Calculated properties

Task: estimate the PBEsol on HSE06 bands + spin-orbit coupling result for SrGaSiH [P3m1].
Answer: isotropic average of the electron mobility at T = 300 K 254.7 cm²/Vs, μn (⊥ c, T = 300 K) 328.7 cm²/Vs, μe,∥c (300 K) 106.6 cm²/Vs, one-third of the trace of the hole mobility tensor at 300 K 255.9 cm²/Vs, hole mobility in the ab plane at 300 K 279.0 cm²/Vs and out-of-plane (c-axis) hole mobility at 300 K 209.7 cm²/Vs

Task: estimate the PBEsol on HSE06 bands + spin-orbit coupling result for α-Ge (-0.75% biaxial strain in the (001) plane).
Answer: isotropic average of the electron mobility at T = 300 K 3384 cm²/Vs, average electron mobility in the strained plane at 300 K 3348 cm²/Vs, electron drift mobility at 300 K, perpendicular to the strain plane 3455 cm²/Vs, one-third of the trace of the hole mobility tensor at 300 K 4331 cm²/Vs and μp (∥ strained plane, avg., 300 K) 5058 cm²/Vs
Experiment gives unstrained Ge (Fd-3m) a hole mobility of 2000 cm²/(V s) (298 K, approximate). Experiment gives unstrained Ge (cubic, Fd-3m) an electron mobility of 3900 cm²/(V s) (300 K).

Q: What does PBEsol on HSE06 bands + spin-orbit coupling give for Al3GaN4 [I-42m, no. 121]?
A: The isotropic average of the electron mobility at T = 300 K is 444.5 cm²/Vs, the μn (⊥ c, T = 300 K) is 434.6 cm²/Vs, the μe,∥c (300 K) is 464.1 cm²/Vs, the average electron mobility in the strained plane at 300 K is 449.4 cm²/Vs, the electron drift mobility at 300 K, perpendicular to the strain plane is 434.6 cm²/Vs and the one-third of the trace of the hole mobility tensor at 300 K is 30.76 cm²/Vs.
Experimentally, Al0.75Ga0.25N (alloy, P63mc) has an electron mobility of 26 cm²/(V s) (film, doped, 5.6e+18 carriers per cm³, 295 K, Hall mobility, Hall effect), an electron mobility of 24 cm²/(V s) (film, 7.3e+18 carriers per cm³, n-type, Si-doped) and an electron mobility of 26 cm²/(V s) (film, 5.6e+18 carriers per cm³, n-type, Si-doped).

Task: estimate the PBEsol on HSE06 bands + spin-orbit coupling result for AlBN2 [P-4m2] (+4.5% biaxial strain in the (001) plane).
Answer: isotropic average of the electron mobility at T = 300 K 340.0 cm²/Vs, average electron mobility in the strained plane at 300 K 387.5 cm²/Vs and electron drift mobility at 300 K, perpendicular to the strain plane 245.2 cm²/Vs